Computed values

Q: What does r2SCAN+rVV10 give for Bi₂MnY₆ [P6̄2m]?
A: The maximum local moment m_max is 3.90 μB, the Js is 0.06 T, the absolute spin polarisation at the Fermi level is 25 % and the ferromagnetic stabilization energy relative to the lowest competing magnetic order is 115 meV per magnetic atom.

Q: What does DFT-r2SCAN give for Cu3V4O12 [Im-3]?
A: The maximum local moment m_max is 0.47 μB, the Js is 0.06 T and the absolute spin polarisation at the Fermi level is 100 %.

Q: What does DFT-r2SCAN give for Co₁₃Pt₃ [R3m]?
A: The maximum local moment m_max is 2.05 μB, the Js is 1.59 T, the absolute spin polarisation at the Fermi level is 60 % and the ferromagnetic stabilization energy relative to the lowest competing magnetic order is 61 meV per magnetic atom.

Q: What does DFT-HSE06 give for Cs₂O₁₁Os₂P₂ [R32]?
A: The maximum local moment m_max is 1.06 μB and the Js is 0.00 T.

Q: What does r2SCAN+U+rVV10 give for Fe₂O₂(OH)₂·H₂O [P2₁]?
A: The maximum local moment m_max is 3.93 μB, the Js is 0.00 T and the ferromagnetic stabilization energy relative to the lowest competing magnetic order is -155 meV per magnetic atom.

Q: What does DFT-r2SCAN give for GaIrTi₆ [Pm3̄]?
A: The maximum local moment m_max is 0.44 μB, the Js is 0.33 T, the absolute spin polarisation at the Fermi level is 16 % and the ferromagnetic stabilization energy relative to the lowest competing magnetic order is 7 meV per magnetic atom.

Q: What does r2SCAN+rVV10 give for As₃CrFe₃ [P6₃/mmc]?
A: The maximum local moment m_max is 3.20 μB, the Js is 1.18 T, the absolute spin polarisation at the Fermi level is 3 % and the ferromagnetic stabilization energy relative to the lowest competing magnetic order is 14 meV per magnetic atom.

Task: estimate the r2SCAN+U result for CuZnV2O6 [C2/c] (remark: the magnetic order is undecided).
Answer: maximum local moment m_max 1.50 μB, Js 0.10 T and ferromagnetic stabilization energy relative to the lowest competing magnetic order 0.0 meV per magnetic atom

Task: estimate the BEEF-vdW result for Cr6CoGa3 [P4/mmm].
Answer: maximum local moment m_max 2.08 μB, Js 0.48 T and absolute spin polarisation at the Fermi level 53 %

Q: What does DFT-r2SCAN give for GeMnRh [P6₃/mmc]?
A: The maximum local moment m_max is 3.91 μB, the Js is 1.08 T, the absolute spin polarisation at the Fermi level is 9 % and the ferromagnetic stabilization energy relative to the lowest competing magnetic order is 42 meV per magnetic atom.

Task: estimate the DFT-r2SCAN result for O₅SiV₂ [P1̄] (remark: the magnetic order is undecided).
Answer: maximum local moment m_max 1.48 μB, Js 0.00 T and ferromagnetic stabilization energy relative to the lowest competing magnetic order -34 meV per magnetic atom

Task: estimate the DFT-r2SCAN result for double perovskite IrMgNd₂O₆ (remark: 4f moments left out; the magnetic order is undecided).
Answer: maximum local moment m_max 0.45 μB, Js 0.00 T and ferromagnetic stabilization energy relative to the lowest competing magnetic order 0.0 meV per magnetic atom

Task: estimate the DFT-r2SCAN result for Al₂RuSi₂Ti [F222] (remark: the magnetic order is undecided).
Answer: maximum local moment m_max 0.26 μB, Js 0.08 T, absolute spin polarisation at the Fermi level 30 % and ferromagnetic stabilization energy relative to the lowest competing magnetic order 2 meV per magnetic atom

Task: estimate the DFT-r2SCAN result for Hf12CrSn5C6 [P-62m].
Answer: maximum local moment m_max 3.85 μB, Js 0.00 T, absolute spin polarisation at the Fermi level 0.00 % and ferromagnetic stabilization energy relative to the lowest competing magnetic order -22 meV per magnetic atom

Q: What does DFT-r2SCAN give for Cr₁₆LaNb₇ [P4̄3m]?
A: The maximum local moment m_max is 2.10 μB, the Js is 0.00 T, the absolute spin polarisation at the Fermi level is 0.00 % and the ferromagnetic stabilization energy relative to the lowest competing magnetic order is -31 meV per magnetic atom.

Q: What does DFT-r2SCAN give for tau-AlMn?
A: The maximum local moment m_max is 3.16 μB, the Js is 0.00 T, the absolute spin polarisation at the Fermi level is 0.00 % and the ferromagnetic stabilization energy relative to the lowest competing magnetic order is -47 meV per magnetic atom.
In the lab, AlMn (phase not stated) shows a saturation magnetisation of 0.73 T. In the lab, AlMn (τ, P4/mmm) shows an ordered moment of 1.94 μB (for Mn).

Q: What does r2SCAN+U give for Ca₂NaNi₂O₆ [C2/c]?
A: The maximum local moment m_max is 1.95 μB, the Js is 0.00 T and the ferromagnetic stabilization energy relative to the lowest competing magnetic order is -7 meV per magnetic atom.

Task: estimate the DFT-r2SCAN result for Ag₂₄CrF₄₈Mg₇ [P1̄] (remark: the magnetic order is undecided).
Answer: maximum local moment m_max 2.17 μB, Js 0.04 T, absolute spin polarisation at the Fermi level 100 % and ferromagnetic stabilization energy relative to the lowest competing magnetic order -21 meV per magnetic atom

Q: What does r2SCAN+rVV10 give for MnScSi [P6̄2m]?
A: The maximum local moment m_max is 3.36 μB, the Js is 0.00 T, the absolute spin polarisation at the Fermi level is 0.00 % and the ferromagnetic stabilization energy relative to the lowest competing magnetic order is -70 meV per magnetic atom.

Task: estimate the DFT-r2SCAN result for MgO₆SnSr₂ [Fm3̄m].
Answer: maximum local moment m_max 0.33 μB, Js 0.18 T, absolute spin polarisation at the Fermi level 100 % and ferromagnetic stabilization energy relative to the lowest competing magnetic order 10 meV per magnetic atom

Task: estimate the DFT-r2SCAN result for ScSiY [I4/mmm].
Answer: maximum local moment m_max 0.22 μB, Js 0.14 T, absolute spin polarisation at the Fermi level 44 % and ferromagnetic stabilization energy relative to the lowest competing magnetic order 10 meV per magnetic atom

Q: What does DFT-r2SCAN give for O₄₈Sn₁₅TaTcZr₇ [P1] (remark: the magnetic order is undecided)?
A: The maximum local moment m_max is 2.46 μB, the Js is 0.05 T and the ferromagnetic stabilization energy relative to the lowest competing magnetic order is 0.0 meV per magnetic atom.

Task: estimate the DFT-PBEsol result for B₂Mn [P6/mmm].
Answer: maximum local moment m_max 2.06 μB, Js 0.00 T, absolute spin polarisation at the Fermi level 0.00 % and ferromagnetic stabilization energy relative to the lowest competing magnetic order -50 meV per magnetic atom
When it is measured, the ordered moment is 2.6 μB (powder, for Mn, neutron diffraction) and the saturation moment per atom is 0.0633 μB (AlB2 type).

Q: What does HSEsol give for Cl₆PaRb₂ [Fm3̄m]?
A: The maximum local moment m_max is 0.89 μB, the Js is 0.04 T and the ferromagnetic stabilization energy relative to the lowest competing magnetic order is 0.0 meV per magnetic atom.